Calculated properties

We ran r2SCAN+rVV10 on orthorhombic Fe$_{3}$Se$_{4}$Br in Pmn2$_{1}$ and found that its volumetric mass density is 5.12 g/cm^3 and its cohesion energy is 3.50 eV/atom.
We ran HSE06 on SrTe in F-43m and found that its calculated lowest direct bandgap is 3.68 eV and its volumetric mass density is 3.46 g/cm^3. When SrTe (Fm-3m) is measured, the smallest direct gap is 3.6 eV (optical spectroscopy). When SrTe (rock-salt, Fm-3m) is measured, the density is 4.83 g/cm³.
When trigonal Th$_{2}$AsN$_{2}$ in P-3m1 is calculated with r2SCAN, the volumetric mass density is 9.06 g/cm^3, the cohesion energy is 6.56 eV/atom and the D(E$_{F}$) is 0.49 per eV per atom.
We ran HSE06 on Rb2PtI6 in Fm-3m and found that its calculated E$_{gap}$ is 1.03 eV. Experiment gives Rb2PtI6 (Fm-3m) a band gap of 1.33 eV (powder).
We ran PET-OMat-S (machine-learned potential) on monoclinic Ti$_{3}$Se$_{4}$ in C2/m (+4.5% shear strain between [001] and [010]) and found that its strain energy is 4.844 meV per atom and its shear component of the stress tensor is 1.747 GPa.
When Ba2SbCl in R-3m is calculated with G0W0 with spin-orbit coupling, the calculated E$_{gap}$ is 1.69 eV.
We ran PBEsol+D3(BJ) on ZnO and found that its calculated direct gap E$_{g}$,dir is 0.721 eV. When it is measured, the band gap is 3.35 eV (hexagonal).
When Li5NCl2 in P-6m2 is calculated with r2SCAN, the calculated lowest direct bandgap is 2.43 eV.
We ran r2SCAN+U on AgFeOF2 in Ima2 and found that its magnetization M is 0.00 μB/atom.
When Al2Ti in Immm is calculated with rVV10, the DOS within ~0.2 eV of E$_{F}$ is 0.987 states/eV per atom and the Fermi-surface average of v$_{F}$ is 3.187 10⁵ m/s.
We ran r2SCAN+rVV10 on orthorhombic Sn$_{2}$SbS$_{2}$I$_{3}$ in Cmc2$_{1}$ and found that its atomic volume is 32.3 Å³ per atom.
We ran HSE06 on CsBiHg2Br6 in Pc and found that its calculated E$_{gap}$ is 2.91 eV.
When orthorhombic Li$_{2}$TiO$_{3}$ in Cmc2$_{1}$ is calculated with HSE06, the magnetization M is 0.00 μB/atom.
We ran LDA on hexagonal AcNiSb in P6$_{3}$/mmc (compare: mixture) and found that its volume in the local-density approximation is 24.17 Å³ per atom and its LDA formation energy is -0.827 eV/atom.
We ran r2SCAN on cubic GdRh$_{3}$C in Pm-3m and found that its volumetric mass density is 10.98 g/cm^3, its energy relative to competing phases is 8 meV per atom, its cohesion energy is 6.09 eV/atom and its D(E$_{F}$) is 0.11 per eV per atom.
We ran r2SCAN+rVV10 on triclinic Li$_{11}$Si$_{6}$As$_{5}$Te$_{22}$ in P1 and found that its atomic volume is 26.8 Å³ per atom.
We ran DD-r2SCANH with spin-orbit coupling on tetragonal BiOAt in P4/nmm and found that its bandgap difference (lowest direct − fundamental, DD-r2SCANH) is 0.05 eV.
When monoclinic Na$_{3}$H$_{3}$Se$_{2}$S in P2$_{1}$/m is calculated with HSE06, the calculated lowest direct bandgap is 3.78 eV.
When monoclinic Zn$_{8}$Ti$_{3}$SnO$_{16}$ in Pm is calculated with r2SCAN, the volumetric mass density is 5.62 g/cm^3, the energy relative to competing phases is 36 meV per atom and the cohesion energy is 4.84 eV/atom.
We ran r2SCAN+rVV10 on monoclinic Tl$_{5}$YS$_{4}$ in P2/m and found that its magnetization M is 0.00 μB/atom.
When Si2N2O in Cmc21 (-3% biaxial strain in the (001) plane, other dimensions held) is calculated with PBEsol, the static dielectric constant κ is 6.3. In the lab, unstrained Si2N2O (orthorhombic, Cmc21) shows a static permittivity of 6.1 (ceramic, sintered with Li2O additive).
When TaOsSi in Pnma is calculated with r2SCAN, the atomic volume is 14.8 Å³ per atom.
We ran r2SCAN on tetragonal W$_{2}$RuCu in I4/mmm and found that its single-crystal elastic constant C13 is 218.4 GPa, its single-crystal elastic constant C33 is 407.2 GPa, its single-crystal elastic constant C44 is 147.5 GPa, its direction-averaged ω$_{p}$ is 5.343 eV, its ω$_{p}$ (basal plane) is 5.880 eV and its Drude plasma energy ħω_p along the c axis is 4.060 eV.
When SbSeI in P3m1 (carriers: electrons) is calculated with full matrix elements in PBEsol, on HSE06's bands, the μ$_{e}$ from full e–ph matrix elements is 69 cm2/V·s.
We ran PET-OMAD-S (machine-learned potential) on delafossite CuGaO$_{2}$ in R-3m (at 15 GPa) and found that its B$_{0}$ is 229 GPa. Experiment gives CuGaO2 (delafossite, R-3m) at ambient pressure a bulk modulus of 202 GPa (powder).
We ran r2SCAN on orthorhombic NaLi$_{2}$BrCl$_{2}$ in Cmc2$_{1}$ and found that its hydrostatic piezoelectric coefficient d$_{h}$ is 8.2 pC/N, its lowest principal piezoelectric d coefficient (E ∥ polar axis) is -17.8 pC/N, its largest shear piezoelectric strain constant is 46.3 pC/N and its maximum thickness-shear electromechanical coupling coefficient k² is 23.4 %.
We ran r2SCAN on tetragonal LiTi$_{2}$Si$_{2}$ in P4/mbm and found that its volumetric mass density is 3.52 g/cm^3, its energy relative to competing phases is 174 meV per atom and its D(E$_{F}$) is 0.51 per eV per atom.
We ran PBEsol on zinc-blende CdTe in F-43m and found that its atomic volume is 34.2 Å³ per atom. Measurements on it find a volume of 34.01 Å³/atom (diffraction).
When hexagonal CaPdAs in P-6m2 is calculated with r2SCAN, the width of the transparency window above the lowest plasmon is 0.00 eV, the width of the spectral range with hyperbolic behavior is 0.46 eV, the C* is 8, the L* colour parameter is 66, the a* is 0.00 and the b* is -8.
We ran r2SCAN+U on tetragonal Fr$_{3}$CrF$_{5}$ in P4/mbm and found that its ΔE$_{f}$ is -2.83 eV/atom.
When monoclinic Pb$_{2}$Bi$_{2}$O$_{4}$Te in C2/m is calculated with HSE06, the calculated E$_{gap}$ is 1.36 eV.
When monoclinic AgAuH$_{2}$S$_{2}$ in P2/c is calculated with r2SCAN, the high-frequency dielectric constant is 4.93.